What is the first electron affinity of cadmium? It is zero or negative, since the atom doesn't bind an extra electron.

Tables give the first electron affinity of indium as 0.38 eV.

The first electron affinity of tin is 1.11 eV.

Antimony has a first electron affinity of 1.05 eV.

The first electron affinity of tellurium is 1.97 eV.

The first electron affinity of iodine is 3.06 eV.

The first electron affinity of xenon is not positive, as its atom forms no stable anion.

The first electron affinity of cesium is 0.47 eV.

The measured first electron affinity of barium is 0.14 eV.

For lanthanum, the first electron affinity is 0.56 eV.